Simulation summary

## tetragonal Fe<sub>2</sub>MgO<sub>6</sub>S<sub>2</sub>Sr<sub>4</sub> [P-4m2, tetragonal], at T = 600 K
r2SCAN results
median group velocity v<sub>g</sub> of the heat carriers in the direction of maximum thermal conductivity: 2.2 km s⁻¹
median lifetime of phonons carrying heat along the best-conducting direction: 2.9 ps

## rhombohedral AlAs<sub>2</sub>Ga<sub>3</sub>P<sub>2</sub> [R3m, rhombohedral], biaxial ε<sub>∥</sub> = +2%, (11-20) plane
GFN1-xTB (tight binding) results
V/N: 23 A^3/atom

## orthorhombic Mg<sub>3</sub>N<sub>4</sub>W [Pmn2<sub>1</sub>, orthorhombic], substitutional O impurity at the N site (O<sub>N</sub>), site 2a: 0 0.14 0.6
r2SCAN with HSE06 band edges results
zero-phonon transition energy for hole capture by the q = 0 defect: 3.77 eV
lattice relaxation energy for hole capture by the 0 charge state: 0.86 eV
average phonon energy for hole capture in charge state 0: 81 meV
S (Huang–Rhys, lower bound) for h⁺ capture at q = 0: 10.6
crossing-point barrier for nonradiative multiphonon hole capture by the center in charge state 0: 2.48 eV
PL peak position for radiative hole capture by the 0 charge state: 2.92 eV

## tetragonal Bi<sub>4</sub>HfTi [I422, tetragonal]
r2SCAN+rVV10 results
Hf 5d PDOS at E<sub>F</sub> (states/eV/Hf atom): 0.35
Ti 3d PDOS at E<sub>F</sub> (states/eV/Ti atom): 0.70
Bi 6s PDOS at E<sub>F</sub> (states/eV/Bi atom): 0.024
Bi 6p PDOS at E<sub>F</sub> (states/eV/Bi atom): 0.23

## trigonal As<sub>3</sub>In<sub>6</sub>NP<sub>2</sub> [P3m1, trigonal], biaxial ε<sub>∥</sub> = +2%, (0001) plane
r2SCAN results
lowest ω<sub>opt</sub>(Γ) (< 0 if imaginary): 29.70 cm^-1

## TiSnO4 [I41md], holes
r2SCAN + spin-orbit coupling results
absolute Seebeck coefficient S(T = 600 K) at doping level N = 1e+18 cm⁻³: 657 uV/K
absolute Seebeck coefficient S(T = 600 K) at doping level N = 1e+19 cm⁻³: 459 uV/K
absolute Seebeck coefficient S(T = 600 K) at doping level N = 1e+20 cm⁻³: 265 uV/K
absolute Seebeck coefficient S(T = 600 K) at doping level N = 1e+21 cm⁻³: 100 uV/K

## SrYF5 [C2/c]
r2SCAN results
stiffness matrix element C<sub>44</sub>: 29.6 GPa
stiffness matrix element C<sub>55</sub>: 56.7 GPa
stiffness matrix element C<sub>66</sub>: 22.0 GPa
stiffness matrix element C<sub>15</sub>: 13.8 GPa
stiffness matrix element C<sub>25</sub>: 11.7 GPa
stiffness matrix element C<sub>35</sub>: 10.2 GPa

## orthorhombic AlHfSi [Cmcm, orthorhombic]
r2SCAN results
ħω_p: 4.99 eV
√⟨v_F²⟩: 6.38 ×10⁵ m/s
ρλ: 13.5 ×10⁻¹⁶ Ω m²
ω<sub>p</sub>,min: 4.19 eV
maximum plasma frequency: 5.60 eV
product of bulk resistivity and mean free path (ρ<sub>0λ</sub>) along the optimal axis: 10.4 ×10⁻¹⁶ Ω m²

## orthorhombic Cl<sub>4</sub>MnNa<sub>2</sub> [Pbam, orthorhombic]
r2SCAN+U results
formation energy relative to the convex hull: 8 meV atom⁻¹
mass per unit volume: 2.55 g/cm³
lab value: density = 2.53 g/cm³ (Sr2PbO4 type, single crystal, flotation in toluene)

## face-centered cubic silver, +2% axial strain in the [110] direction
r2SCAN results
mass per unit volume: 10.30 g/cm³
avg. NN distance r<sub>NN</sub>: 2.895 Å
shortest Ag nearest-neighbour distance: 2.895 Å
maximum first-shell bond length around silver: 2.960 Å
average Poisson strain: -0.713 %
lab value: unstrained Ag (Fm-3m): density = 10490 kg/m³ (>99% pure)

## cubic sodium tantalate [Pm-3m, cubic]
r2SCAN results
formation energy relative to the convex hull: 24 meV atom⁻¹
cohesive energy: 6.39 eV/atom
mass per unit volume: 6.82 g/cm³
formation energy per atom including spin-orbit coupling: -2.872 eV/atom
lab value: NaTaO3 (orthorhombic perovskite, Pnma): formation enthalpy = -1378 kJ/mol (powder, 298 K, oxide melt solution calorimetry with thermochemical cycle); NaTaO3 (perovskite type, Pnma): density = 7.119 g/cm³ (X-ray cell volume)

## Hf2NbSb [P4/mmm]
r2SCAN results
stiffness matrix element C<sub>11</sub>: 212 GPa
stiffness matrix element C<sub>12</sub>: 108 GPa
stiffness matrix element C<sub>13</sub>: 78.5 GPa
stiffness matrix element C<sub>33</sub>: 255 GPa
stiffness matrix element C<sub>44</sub>: 74.1 GPa
stiffness matrix element C<sub>66</sub>: 87.3 GPa

## RbHSeO4 [P1]
r2SCAN results
dE_g/dP: 53.8 meV/GPa
calculated band gap volume deformation potential: -1.06 eV
calculated slope of the minimum direct gap vs. ln(V/V<sub>0</sub>): -1.06 eV
hydrostatic bulk modulus: 19.6 GPa

## trigonal Cl<sub>6</sub>InMgTb [P-31c, trigonal]
r2SCAN+rVV10 shifted to the HSE06 gap results
remark: 4f levels left out
energy at which direct absorption first reaches 1 per micrometre: 4.64 eV
calculated offset of the absorption onset above the band gap: 0.17 eV
energy at which direct absorption first reaches 10 per micrometre: 4.77 eV
direct contribution to the absorption coefficient at 589 nm: 0.00 per μm
ideal solar cell efficiency η (thickness L = 0.5 μm, direct absorption): 0.0 %

## rhombohedral B<sub>2</sub>Cs<sub>2</sub>O<sub>6</sub>Ti [R-3m, rhombohedral]
r2SCAN shifted to the HSE06 gap results
energy at which direct absorption first reaches 1 per micrometre: 4.39 eV
calculated offset of the absorption onset above the band gap: 0.71 eV
energy at which direct absorption first reaches 10 per micrometre: 4.67 eV
direct contribution to the absorption coefficient at 589 nm: 0.00 per μm
ideal solar cell efficiency η (thickness L = 0.5 μm, direct absorption): 0.0 %

## c-silicon, B–B defect pair (B<sub>Si</sub>–B<sub>Si</sub>)
HSE06 results
total spin moment for q = 0: 0 μB
total spin moment for q = -2: 0 μB